Formula  Symmetry  System  Functional  Remark  Result  experimental value
NiCoMo  Imm2, No. 44  -  r2SCAN  -  maximum spin moment within an atomic sphere 1.27 μB  -
GaCo₂Ge  P4/mmm, No. 123  -  r2SCAN  -  per-atom electron population of the occupied Co(3d) states 8.0; occupied Co 3d band center relative to the Fermi level -1.97 eV; per-atom electron population of the occupied Ga(4s) states 1.1; occupied Ga 4s band center relative to the Fermi level -7.84 eV; per-atom electron population of the occupied Ga(4p) states 2.4; occupied Ga 4p band center relative to the Fermi level -4.74 eV  -
La₆SbO₁₂(213̄4) slab  R3̄, No. 148  terminated by 2 O, with La₆SbO₈ beneath  r2SCAN  -  specific surface energy 0.88 J m-2  -
Zn₄Cu₄Pd  I4/mmm, No. 139  -  r2SCAN  metallic, and in good metals electrons carry most of the heat  K/G 3.40; speed of sound (longitudinal) 4.66 km s⁻¹; S-wave velocity VS 2.14 km s⁻¹; Debye sound velocity vD 2.42 km s⁻¹; Debye temperature (ΘD) 308 K; κL,min 0.91 W m-1 K-1  -
PbO  P6₃mc, No. 186  -  HSE06  -  computed lowest direct bandgap 2.826 eV  PbO (P4/nmm): smallest direct gap = 2.84 eV (300 K, optical absorption)
ordered Sc₀.₇₅Al₀.₂₅N  I4/mmm, No. 139  -  HSE06  -  volume per atom 10.7 A^3/atom  -
CrB-type SrGe  Cmcm, No. 63  conduction-band electrons  r²SCAN+SOC  The undoped crystal's own electrons and holes change the coefficient by 10 μV/K or more up to 10²¹ per cm³ at 300 K, up to 10²¹ at 600 K and up to 10²¹ at 900 K, and the second set's often at heavier doping and lower temperature too. Those values hang on the overlap, and on giving electrons and holes the same relaxation time. r2SCAN can close a real gap  highest power factor normalised by the relaxation time at room temperature 0.41 ×10¹⁰ W/(m K² s); highest power factor normalised by the relaxation time at 600 K 2.5 ×10¹⁰ W/(m K² s); highest power factor normalised by the relaxation time at 900 K 7.1 ×10¹⁰ W/(m K² s)  -
CuLaOSe  P4/nmm, No. 129  vacant selenium site (Va_Se)  HSE06  -  transition level (0/+2) above Ev 0.52 eV; transition level (0/+2) below Ec 2.19 eV; acceptor level (-1/0) above Ev 2.27 eV; acceptor level (-1/0) below Ec 0.45 eV; double acceptor level (-2/-1) above Ev 2.28 eV; double acceptor level (-2/-1) below Ec 0.43 eV  -
RuNiSi₂  P2₁, No. 4  -  r2SCAN  -  per-atom electron population of the occupied Ni(3d) states 8.9; occupied Ni 3d band center relative to the Fermi level -2.45 eV; per-atom electron population of the occupied Ru(4d) states 7.6; occupied Ru 4d band center relative to the Fermi level -3.29 eV; per-atom electron population of the occupied Si(3p) states 2.7; occupied Si 3p band center relative to the Fermi level -5.06 eV  -
Tl₂NaKBr₈  I4̄, No. 82  -  r²SCAN+rVV10  -  ΔHf -1.01 eV per atom  -
WO₂  Pbcn, No. 60  -  r2SCAN  -  ΔHf -2.05 eV per atom  WO2 (P21/c): formation enthalpy = -560.3 kJ/mol (298 K)
PbLi₂Si  F4̄3m, No. 216  -  vdW-DF-cx  -  volume per atom 20.7 A^3/atom  -
AlZn₂Au₈  C2/m, No. 12  -  r2SCAN  -  shortest Au–Al distance 2.60 angstrom; shortest Au–Zn distance 2.64 angstrom  -
o-HfO₂  Pca2₁, No. 29  tantalum–aluminum defect pair (Ta_Hf–Al_Hf)  r2SCAN  some electrons of Al_Hf–Ta_Hf(-3) may be the host's own  triple acceptor level (-3/-2) above Ev 4.52 eV  -
GaRuFeHf  I4̄m2, No. 119  -  r2SCAN  -  ΔHf -0.37 eV per atom  -
Ba4SbAsCl2  P2/m  -  r²SCAN+rVV10  -  per-atom electron population of the occupied Ba(5p) states 6.0; barycentre of the filled part of the Ba 5p band referenced to the valence band edge Ev -13.26 eV; per-atom electron population of the occupied Sb(5s) states 1.8; barycentre of the filled part of the Sb 5s band referenced to the valence band edge Ev -7.36 eV; per-atom electron population of the occupied Sb(5p) states 5.0; barycentre of the filled part of the Sb 5p band referenced to the valence band edge Ev -0.54 eV  -